Compound; Symmetry; Case; Functional; Result; measured
InGeSiP; Cc, no. 9; -; r2SCAN+rVV10; "density 4.47 g cm⁻³; E_compound − E_competing phases 64 meV/atom; atomisation energy per atom 3.88 eV atom⁻¹"; -
Hg3BeS2Se2; R3m, no. 160; -; PET-MAD-S 1.6+D3(BJ) (machine-learned potential); "elastic stiffness constant C44 14.81 GPa; Poisson's ratio (Hill) 0.371; v_L (polycrystal) 3.306 km/s; transverse wave speed c_T in a polycrystalline solid 1.496 km/s; Debye temperature from elastic wave velocities 173.7 K"; -
GaNa3P2; Ibam, no. 72; -; r2SCAN+rVV10; "density 2.51 g cm⁻³; E_compound − E_competing phases 12 meV/atom; atomisation energy per atom 2.78 eV atom⁻¹"; -
Zn2AuCu; I-4m2, no. 119; -; r²SCAN; "Cu-site V_zz -2.09 ×10²¹ V/m²; η_Q(Cu) 0.00; Cu quadrupolar coupling constant C_Q (absolute value) 11.1 MHz; maximum copper nuclear quadrupole resonance (NQR) frequency 5.57 MHz"; -
Zr2P2O12S; Cc, no. 9; -; HSE06; "calculated direct band gap 6.21 eV; calculated electronic band gap E_g with SOC included 6.15 eV"; -
PdBi2O4 (001) surface; P4/ncc, no. 130; terminated by PdO4 over 4 Bi, from the bulk band edges; HSE06; surface ionization energy 4.88 eV; -
GaNi15Sb4; P4/mmm, no. 123; -; r²SCAN; "Ni-3d N(E_F) per eV per Ni atom 0.69; Ga-4s N(E_F) per eV per Ga atom 0.018; Ga-4p N(E_F) per eV per Ga atom 0.11; Sb-5s N(E_F) per eV per Sb atom 0.019; Sb-5p N(E_F) per eV per Sb atom 0.46"; -
In2SiTe5; Cc; -; r2SCAN+rVV10; E_form -0.27 eV atom⁻¹; -
MnCoBr4; C2/m, no. 12; -; r2SCAN+U+rVV10; Curie-Weiss temperature θ_CW 1.3 K; -
Li3ScB2O6; P21/c, no. 14; -; r²SCAN; "B quadrupolar coupling constant C_Q (absolute value) 2.71 MHz; maximum boron nuclear quadrupole resonance (NQR) frequency 1.36 MHz"; -
Rh6LaAs4; P-6m2, no. 187; -; r²SCAN; "shear modulus G 58.1 GPa; Young's modulus of elasticity 158 GPa; Poisson coefficient 0.36; density 10 g cm⁻³; bulk modulus −V(∂P/∂V) 187 GPa; Ranganathan–Ostoja-Starzewski anisotropy index 0.39"; -
BaBAsS4; Pnma, no. 62; -; r2SCAN+rVV10; average electron effective mass 0.88 m_0; -
NdSmO2Cl2; P4mm; -; r²SCAN; "m_h (∥ ab) 1.7 m_0; hole eff. mass (c direction) 6.6 m_0"; -
Sr4Se3; R-3m, no. 166; -; r²SCAN; V/N 34.9 Å³ per atom; -
GaInAg2Te4; I-42m, no. 121; -; HSE06; "calculated direct band gap 0.65 eV; calculated electronic band gap E_g with SOC included 0.40 eV; calculated direct band gap with SOC 0.40 eV"; AgGa0.5In0.5Te2 (alloy, I-42d): band gap 1.16 eV (film, 295 K, optical absorption edge), band gap 1.14 eV (film, optical absorption)
RhRu2Ni2; C2/m, no. 12; Mössbauer signal from 99Ru nuclei; r²SCAN; average isomer shift relative to Ru metal 0.00 mm/s; -